Computed values

luzonite Ga3AlAs4 in P-43m, Si on Ga's site, in the growth that favours it most; r²SCAN with HSE06 band edges; midgap formation energy: 0.40 eV
Pb2Li2S3 in C2/m, monoclinic; r²SCAN; lowest optical phonon frequency at Γ (imaginary shown as negative): 42.60 cm^-1
GaSrSbO in P6_3mc, hexagonal, mobile holes (h⁺); HSE06 + SOC; maximum S²σ/τ at 900 K for abs(S) ≥ 100 μV/K: 18 ×10¹⁰ W/(m K² s)
TaCaO3 in R3c, rhombohedral; GGA-PBEsol; lowest optical phonon frequency at Γ (imaginary shown as negative): 101.2 cm^-1
Ba4B11O20F in Cmc2_1, orthorhombic; revTPSS; mean atomic volume: 12.3 Å3/atom; vs measured: volume 12.04 Å³/atom (296 K, diffraction)
SnCa2Br6 in R-3m, rhombohedral; G0W0 with spin-orbit coupling; calculated bandgap: 3.87 eV
PdK2Br4 in P4/mmm, tetragonal; r²SCAN+rVV10; 3p orbital population per K atom (occupied states): 6.0; K 3p-band center vs. VBM (occupied states): -12.37 eV; 4d orbital population per Pd atom (occupied states): 8.9; Pd 4d-band center vs. VBM (occupied states): -1.50 eV; 4p orbital population per Br atom (occupied states): 5.5; Br 4p-band center vs. VBM (occupied states): -1.94 eV
ordered Mg0.5Cd0.5Se in P-4m2, tetragonal; r²SCAN+rVV10; nearest-neighbour bond length d(Mg–Se): 2.57 angstrom; nearest-neighbour bond length d(Cd–Se): 2.64 angstrom